Simulation summary

r2SCAN meta-GGA run on bismuth fluoride [Pnma, orthorhombic] finished: E_above_hull = 21 meV atom⁻¹, cohesive energy (E_coh) = 3.82 eV atom⁻¹, ρ_calc = 8.32 g cm⁻³, formation energy per atom including spin-orbit coupling = -2.436 eV atom⁻¹ [experiment: formation enthalpy = -899.6 kJ/mol (solution calorimetry); BiF3 (phase not stated): cohesive energy = 3.47 eV per atom (heats of formation), density = 8.25 g/cm³ (293 K)]
r²SCAN+rVV10 run on Fddd TiSi2(111)/P42/mnm TiO2(100) stack (remark: this method failed a lab check: work of separation) finished: work of separation per unit area = 0.99 J/m2